DFT results

Crystal & Space group & Case & Functional & Remark & Result & experiment \\
\hline
V$_{2}$O$_{3}$ & P1 & - & r2SCAN+U & - & calculated minimum direct band gap 1.47 eV & V2O3 (monoclinic, C2/c): optical gap = 0.66 eV (low-temperature insulating phase) \\
Mg4PdGa2 & Cmmm & - & r²SCAN & - & density ρ 4.35 g cm⁻³; E$_{compound}$ − E$_{competing}$ phases 38 meV atom⁻¹; cohesive energy 2.69 eV atom⁻¹; DOS at the Fermi level 0.26 per eV per atom & - \\
Ni$_{4}$Ga$_{3}$ & R$\bar{3}$ & - & r²SCAN & - & unscreened plasma energy of the conduction electrons 4.94 eV; lowest bare plasma energy over all polarisations 4.52 eV; position of the lowest plasmon resonance 17.29 eV; −Re(ε)/Im(ε) at a wavelength of 633 nm 0.36; fraction of incident sunlight absorbed by an opaque specimen 39 %; fraction of daylight transmitted by a 10-nm-thick film 40 % & - \\
LaOS (111) with a BeTe (110) overlayer & - & - & r2SCAN+rVV10 with HSE06 band edges & - & valence band offset of BeTe with respect to LaOS -0.90 eV; conduction band offset of BeTe with respect to LaOS -1.03 eV & - \\
MgAu$_{2}$F$_{8}$ & P2$_{1}$/c & - & r²SCAN & - & ΔH$_{f}$ -1.92 eV atom⁻¹ & - \\
C14H15N5S2 & P-1 & - & r2SCAN+rVV10 shifted to the HSE06 gap & - & long-wavelength limit of the optical refractive index n$_{∞}$ 1.88; ε$_{∞}$ 3.53; refractive index at 589 nm 1.97; zero-frequency electronic birefringence Δn(0) 0.318; birefringence at a wavelength of 589 nm 0.448; reciprocal dispersive power 9.0 & - \\
GdDyH$_{2}$I$_{4}$ & P$\bar{6}$m2 & - & HSE06 & 4f levels left out & calculated minimum direct band gap 3.84 eV & - \\
monolayer MoSSe (S side down) on Sb(01-12) & - & - & r2SCAN+rVV10 & - & W$_{ad}$ (unrelaxed) 0.365 J m-2; vertical separation d$_{z}$ at the interface 3.45 Å; work function Φ of the contact 4.33 eV & - \\
L12-ordered Au$_{3}$Cu & - & - & r2SCAN+D3(BJ) & doubtful & density of states N(E) averaged over approximately E$_{F}$ ± 0.2 eV 0.319 states/eV per atom & - \\
Sr$_{2}$NbN$_{3}$ & Cmc2$_{1}$ & - & r²SCAN & - & 44 component of the elastic stiffness tensor in Voigt notation 53.7 GPa; 55 component of the elastic stiffness tensor in Voigt notation 46.7 GPa; 66 component of the elastic stiffness tensor in Voigt notation 18.2 GPa & - \\
K$_{4}$CdBr$_{6}$ & R$\bar{3}$c & - & r2SCAN+rVV10 & - & convex hull distance ΔE$_{hull}$ 0.0 meV atom⁻¹; cohesive energy 3.00 eV atom⁻¹; density ρ 3.50 g cm⁻³ & - \\
AsS$_{2}$ & P$\bar{1}$ & electrons in the conduction band & HSE06 + SOC & - & thermopower at 600 K for a doping level of 1e+18 cm⁻³ -696 μV/K; thermopower at 600 K for a doping level of 1e+19 cm⁻³ -498 μV/K; thermopower at 600 K for a doping level of 1e+20 cm⁻³ -302 μV/K; thermopower at 600 K for a doping level of 1e+21 cm⁻³ -125 μV/K & - \\
Cu$_{2}$CoSe$_{4}$ & C2/m & - & r²SCAN & - & Cu 3d partial density of states at the Fermi level per eV per Cu atom 0.28; Co 3d partial density of states at the Fermi level per eV per Co atom 0.44; Se 4p partial density of states at the Fermi level per eV per Se atom 0.48 & - \\
AgAu2Ge2Si3P6 & I-42m & (110) surface & r²SCAN & may be polar & surface formation energy 0.94 J m-2 & - \\
MnFeO$_{2}$(OH) & C2/c & - & r2SCAN+U+rVV10 & - & cell volume per atom 9.9 Å³/atom & - \\
Cs$_{2}$NaTmBr$_{6}$ & Fm$\bar{3}$m & - & r2SCAN+rVV10 shifted to the HSE06 gap & - & direct optical absorption onset E$_{onset}$ at 10 μm⁻¹ 6.03 eV; direct-transition absorption coefficient α(589 nm) 0.00 per μm; ideal PCE at 0.5 μm absorber thickness (direct transitions only) 0.0 % & - \\
NdRhSn & P-62m & - & r²SCAN & - & average QTAIM atomic volume of Nd 19.7 Å³; average QTAIM atomic volume of Rh 23.5 Å³; average QTAIM atomic volume of Sn 23.5 Å³ & - \\
cubic double perovskite Pb$_{2}$ScTaO$_{6}$ & - & - & r2SCAN shifted to the HSE06 gap & - & direct optical absorption onset E$_{onset}$ at 10 μm⁻¹ 4.40 eV; direct-transition absorption coefficient α(589 nm) 0.00 per μm; ideal PCE at 0.5 μm absorber thickness (direct transitions only) 0.6 % & - \\
Sn$_{2}$Te$_{5}$ & C2/m & - & r2SCAN+rVV10 & - & incompressibility 20 GPa & - \\
C21H15FO2 & P21 & - & r2SCAN+rVV10 & - & calculated band gap E$_{g}$ 3.06 eV & - \\
Mg2Si2P3Sb & C2 & - & MS1 & - & electron effective mass 0.33 m_e & - \\
C16H24B2P2 & P-1 & at 0.5 GPa & rVV10 & - & cell volume per atom 9.0 Å³/atom & C16H24B2P2 (P-1) at ambient pressure: volume = 9.55 Å³/atom (99 K, diffraction) \\
CsNaSe & P4/nmm & at 300 K & r2SCAN+rVV10 & - & κ$_{ph}$ 1.4 W/m-K; k$_{L}$ (no isotope scattering) 1.4 W/m-K; lattice contribution to the thermal conductivity with 100 nm grains 1.0 W/m-K; lattice thermal diffusivity 1.1 mm²/s; C$_{V}$ 1.23 MJ/(m³ K); anharmonic linewidth/frequency (heat-capacity-weighted, %) 3.2 & - \\
As$_{0.35}$Sb$_{0.12}$Te$_{0.53}$ glass & - & - & r2SCAN+rVV10 & a learned potential made the glass & harmonic specific heat at 500 K 0.227 J/(g K); harmonic specific heat at 600 K 0.228 J/(g K) & - \\